Within r²SCAN+U+rVV10, MnAl2I6Cl2 [C2/m] is found to have an average QTAIM charge of Mn of 1.30 e, an average QTAIM charge of Al of 2.27 e, an average QTAIM charge of I of -0.69 e and an average QTAIM charge of Cl of -0.84 e.
Within PET-OMAD-S (machine-learned potential), cubic Hf₃WC₄ [Pm3̄m, cubic] is found to have an average volume per atom of 12 Å^3/atom.
Within r²SCAN and r²SCAN+rVV10, orthorhombic ZnBeTe₂ [Pmc2₁, orthorhombic] is found to have a highest polar longitudinal optical phonon frequency of 485 cm^-1.
Within r²SCAN+rVV10, rhombohedral Er₇FeI₁₂ [R3̄, rhombohedral] (remark: 4f levels left out) is found to have an E_hull of 0.0 meV/atom, a ρ of 6.47 g/cm³ and a total moment (4f moments not included) of 1 μB per formula unit.
Within r²SCAN, tetragonal HfIr₂Si₂ [I4/mmm, tetragonal] is found to have a N(EF) of 0.29 per eV per atom.
Within r²SCAN, monoclinic Tl₂CrPaS₄ [P2/m, monoclinic] is found to have an EFG Vzz (Cr) of -2.98 ×10²¹ V/m², a ηQ(Cr) of 0.33, a magnitude of CQ(Cr) of 10.8 MHz and a max. NQR freq. (Cr) of 5.51 MHz.
trigonal FrK₂Yb(PO₄)₂ [P3̄m1, trigonal] was studied in r²SCAN shifted to the HSE06 gap, where its direct absorption edge (α = 1 μm⁻¹) equals 4.41 eV, its calculated optical absorption onset relative to Eg equals 0.00 eV, its direct absorption edge (α = 10 μm⁻¹) equals 4.49 eV, its absorption coefficient at 589 nm from direct transitions equals 0.00 per μm and its ideal solar cell efficiency η (thickness L = 0.5 μm, direct absorption) equals 0.0 %.
P-type carriers in cubic CaSc₂O₄ [Fd3̄m, cubic] was studied in HSE06 with spin–orbit coupling, where its 600 K Seebeck coefficient when doped to 1e+18 carriers per cubic centimeter equals 823 uV/K, its 600 K Seebeck coefficient when doped to 1e+19 carriers per cubic centimeter equals 625 uV/K, its 600 K Seebeck coefficient when doped to 1e+20 carriers per cubic centimeter equals 427 uV/K and its 600 K Seebeck coefficient when doped to 1e+21 carriers per cubic centimeter equals 230 uV/K.
cubic YPd₄Au₃O₁₂ [Im3̄, cubic] was studied in r²SCAN, where its interband part of Im ε(ω) at a photon energy of 3 eV equals 6.6 and its interband part of Im ε(ω) at a photon energy of 5 eV equals 4.8.
Within r²SCAN+rVV10, LaHgTc2O8 [P-3m1] is found to have a Tc 4d electron count per atom (filled states) of 4.3, an occupied Tc 4d band centre relative to EF of -7.31 eV, an O 2p electron count per atom (filled states) of 4.7 and an occupied O 2p band centre relative to EF of -5.21 eV.
Tantalum-site manganese (Mn_Ta) in A15 Ta₃Au (on 1 of 24 sublattice sites) was studied in PBEsol+DMFT, where its largest persistent d-electron local moment in the paramagnet equals 3.013 μ_B and its largest instantaneous d-shell moment m_inst equals 3.295 μ_B.
Within r²SCAN, La2ScAlO6 [P21/c] (at 300 K) is found to have an ω at 50% κph accumulation (100 nm grains) of 87 cm^-1 and an ω at 90% κph accumulation (100 nm grains) of 407 cm^-1.
Within r²SCAN, tetragonal Ta₂MoCr [P4/mmm, tetragonal] is found to have a CIE 1976 lightness of 77, a colour parameter a* of 0.00, a yellowness (b*) of -1 and a C* of 1.
tetragonal Rb₂NaHgF₆ [I4/mmm, tetragonal] was studied in r²SCAN, where its density of states effective mass for electrons equals 1.8 m₀, its effective density of states at the conduction band edge at 300 K equals 6e+19 cm⁻³, its energy offset to the CBM of the other spin channel equals 4.06 eV, its valence-band hole effective mass equals 5.9 m₀, its hole density-of-states effective mass equals 5.0 m₀ and its NV (300 K) equals 2.8e+20 cm⁻³.
Within r²SCAN, hexagonal VCoIr [P6₃/mmc, hexagonal] is found to have a plasma frequency of 3.05 eV, a Fermi velocity vF (rms) of 3.36 ×10⁵ m/s, a bulk resistivity × electron mean free path of 21.4 ×10⁻¹⁶ Ω m², an ωp,min of 2.45 eV, a ħω_p (max) of 3.98 eV and a resistivity–mean free path product along the best axis of 12.9 ×10⁻¹⁶ Ω m².
rhombohedral Mn₂(SO₄)₃ [R3̄, rhombohedral] was studied in r²SCAN+U, where its square root of the per-axis mean-square displacement (MSD) of Mn at 0 K equals 0.041 Å, its square root of the per-axis mean-square displacement (MSD) of S at 0 K equals 0.042 Å and its square root of the per-axis mean-square displacement (MSD) of O at 0 K equals 0.062 Å.
Within r²SCAN+rVV10 shifted to the HSE06 gap, monoclinic SrYAgSe₃ [P2₁/m, monoclinic] is found to have a refractive index (589 nm, 17° from c) of 2.72, an index of refraction at 31° to the a-axis for a wavelength of 589 nm of 2.76 and a refractive index along the b axis at 589 nm of 2.82.
Within r²SCAN, orthorhombic LaBO₃ [Cmcm, orthorhombic] is found to have a shortest B–O bond length of 1.45 Å and a shortest La–O bond length of 2.44 Å.
tetragonal PtAl₄Ge [P4/mmm, tetragonal] was studied in r²SCAN, where its B0 equals 106 GPa.
Within LDA, tetragonal ordered CuIn₀.₅Ga₀.₅Se₂ [I4̄, tetragonal] (-1% [110] uniaxial strain) is found to have a calculated energy band gap of 0.0 eV.
Within HSE06+D3, hexagonal MoSe₂ [P6₃/mmc, hexagonal] is found to have a calculated minimum direct band gap of 2.01 eV, a calculated electronic band gap Eg with SOC included of 1.11 eV, a ρ of 7.46 g/cm³ and a decomposition energy (negative if stable) of -240 meV/atom. When it is measured, the smallest direct gap is 1.47 eV (single crystal, optical absorption), the band gap is 1.1 eV (indirect) and the density is 6.9 g/cm³.
orthorhombic Na₃Ba₂EuBiSb₂ [Amm2, orthorhombic] was studied in r²SCAN+rVV10, where its local magnetic moment on Eu equals 6.96 μ_B and its local magnetic moment on Sb equals -0.03 μ_B.
tetragonal ordered TiGa₀.₂Al₀.₈ [P4/mmm, tetragonal] was studied in r²SCAN, where its interband part of Im ε(ω) at a photon energy of 0.5 eV equals 44, its interband part of Im ε(ω) at a photon energy of 0.75 eV equals 29, its interband part of Im ε(ω) at a photon energy of 1 eV equals 20, its interband part of Im ε(ω) at a photon energy of 1.25 eV equals 19, its interband part of Im ε(ω) at a photon energy of 1.5 eV equals 18 and its interband part of Im ε(ω) at a photon energy of 2 eV equals 16.
cubic Ne [Fm3̄m, cubic] was studied in HSE06+D3, where its calculated minimum direct energy gap equals 14.71 eV and its Poisson's ratio from the Hill-averaged bulk and shear moduli equals 0.297. In experiments on Ne (Fm-3m), the band gap is 21.58 eV (at an unstated temperature, by optical transmission, on a film).